hexagonal zinc telluride (space group P6<sub>3</sub>mc), +3% biaxial strain in (11-20), no Poisson relaxation by PBEsol+D3(BJ) (remark: without LO-TO splitting) -> highest Γ-point phonon frequency 184 cm-1 [experimental value: unstrained ZnTe (zinc blende, F-43m): highest zone-centre phonon 177 cm⁻¹ (single crystal, 300 K, off-resonance Raman)]
ilmenite-type sodium manganese trichloride by MACE-MPA-0 (machine-learned potential) (remark: without LO-TO splitting) -> highest Γ-point phonon frequency 218 cm-1